First-principles data

Calculations on cubic Pt (111) on top of cubic Ni (111) with r2SCAN+rVV10 yield a work of separation of 4.41 J/m², a minimum distance across the interface d_min of 2.39 angstrom and a V_CPD of 0.81 eV.
With r2SCAN+SOC, we obtain for valence-band holes in CuPO3 (R-3, rhombohedral) (remark: The holes are so heavy that they may hop rather than move in bands, which the calculation assumes) a Seebeck coefficient S at T = 900 K and doping concentration 1e+18 cm⁻³ of 891 μV K⁻¹, a Seebeck coefficient S at T = 900 K and doping concentration 1e+19 cm⁻³ of 692 μV K⁻¹, a Seebeck coefficient S at T = 900 K and doping concentration 1e+20 cm⁻³ of 494 μV K⁻¹ and a Seebeck coefficient S at T = 900 K and doping concentration 1e+21 cm⁻³ of 294 μV K⁻¹.
With r2SCAN+rVV10, we obtain for BaSrTeSe (R3m) an E_hull of 39 meV/atom, a cohesive energy per atom of 4.56 eV per atom, a crystallographic density Dx of 4.91 g/cc and a formation enthalpy with spin-orbit coupling of -2.207 eV per atom.
With r2SCAN+rVV10 with HSE06 band edges, we obtain for Y_Ba in PdBaS2 (Cmcm, orthorhombic) (at the allowed chemical potentials that minimize its formation energy) (remark: further charges may be stable) a defect formation enthalpy with the Fermi energy at midgap of 0.90 eV.
With r2SCAN+U, we obtain for CrLiAs2O7 (C2, monoclinic) an E_hull of 0.0 meV/atom and a crystallographic density Dx of 4.25 g/cc.
Calculations on InTe3 (Cmcm, orthorhombic) with r2SCAN+rVV10 yield a worst-axis ρ0λ of 85.0 ×10⁻¹⁶ Ω m².
Calculations on ordered Sr2GaSi0.5Ge0.5N (Pm, monoclinic) with SOGGA11 yield a highest zone-center phonon frequency of the computed cell of 600.7 cm^-1 and an enthalpy of mixing ΔH_mix from the P21/m end members Sr2GaGeN and Sr2GaSiN of 0.656 meV/atom.
With DFT (r2SCAN), we obtain for AlAu6Cu (Cmmm, orthorhombic) a colour parameter L* of 85, a CIELAB a* of 0.00, a CIELAB yellow-blue coordinate b* of 12 and a CIELAB chroma C* of 12.
Calculations on rock-salt SnSe (Fm-3m) with PET-OMAD-S (machine-learned potential) yield an isotropic aggregate VP of 3.720 km/s, a polycrystalline transverse sound velocity of 1.895 km/s and a ΘD (elastic) of 212.6 K. When SnSe (Pnma) is measured, the transverse speed of sound is 1250 m/s (ultrasonic pulse echo) and the Debye temperature is 189 K (polycrystal, calorimetric, T^3 term of the low-temperature heat capacity). When SnSe (α, Pnma) is measured, the longitudinal speed of sound is 2717 m/s.
Calculations on Ag2MgGeS4 (I-4, tetragonal) with DFT (r2SCAN) (remark: without LO-TO splitting) yield a highest phonon wavenumber at q = 0 (without LO–TO splitting) of 375 cm^-1.
With DFT (r2SCAN), we obtain for BaNi3Ga2 (C2/m) a Fermi-level DOS projected onto Ba 5d orbitals (per eV per Ba atom) of 0.39, a Fermi-level DOS projected onto Ni 3d orbitals (per eV per Ni atom) of 0.59, a Fermi-level DOS projected onto Ga 4s orbitals (per eV per Ga atom) of 0.047 and a Fermi-level DOS projected onto Ga 4p orbitals (per eV per Ga atom) of 0.36.
With r2SCAN+U+rVV10, we obtain for Mo6PCl17 (Imm2, orthorhombic) a total magnetic moment per atom of 0.00 μB/atom.
Calculations on Pb5Se4Te (R3m) (on the lattice of Hg5Se4Te) with DFT (r2SCAN) yield a wavenumber of the lowest-lying optical phonon at the Brillouin zone centre (negative if imaginary) of -46.21 cm^-1.
Calculations on PaRb2I5Br (I4mm, tetragonal) with r2SCAN+rVV10 yield a Pa–Br nearest-neighbor distance of 2.77 angstrom, a Pa–I nearest-neighbor distance of 3.00 angstrom and a Rb–I nearest-neighbor distance of 4.07 angstrom.
With DFT (r2SCAN), we obtain for SrNb2O4 (Pbcm) a total magnetic moment per atom of 0.00 μB/atom.
With r2SCAN+SOC, we obtain for In2PBi (I-42d) a mean atomic volume of 31.5 A^3/atom.
Calculations on UMnKS3 (Cmcm, orthorhombic) with DFT (r2SCAN) yield a magnetisation μ0M of 0.15 T and a degree of spin polarisation at the Fermi energy of -100 %.
Calculations on Tl3Cs2F5 (C2/m, monoclinic) with DFT (r2SCAN) yield an E_hull of 45 meV/atom, a cohesive energy per atom of 3.43 eV per atom, a crystallographic density Dx of 6.75 g/cc and a formation enthalpy with spin-orbit coupling of -2.176 eV per atom.
With DFT (r2SCAN), we obtain for AlMgPm3S7 (P6_3, hexagonal) an enthalpy of formation of -2.06 eV per atom.
With hybrid DFT (HSE06), we obtain for C9H8N3O5SV (P2_1/m, monoclinic) a calculated energy gap of 1.41 eV.
With hybrid DFT (HSE06), we obtain for NaFeCmWO6 (P2_1, monoclinic) a calculated energy gap of 2.40 eV.
With WC, we obtain for AgIn2PSe2 (I-4m2) (+1% biaxial strain in the (001) plane) a calculated energy gap of 0.00 eV.
Calculations on hexagonal Hf (0001) on top of orthorhombic LaRh (010) with r2SCAN+rVV10 yield a work of separation of 2.68 J/m², a minimum distance across the interface d_min of 2.57 angstrom and a V_CPD of 1.90 eV.
With r2SCAN+rVV10, we obtain for monoclinic AlGa3N4 (010) [wurtzite (11-20)] on top of tetragonal ZrSiO4 (110) a work of separation of 1.15 J/m², a minimum distance across the interface d_min of 1.74 angstrom and a dipole potential step across the interface of -0.0927 eV.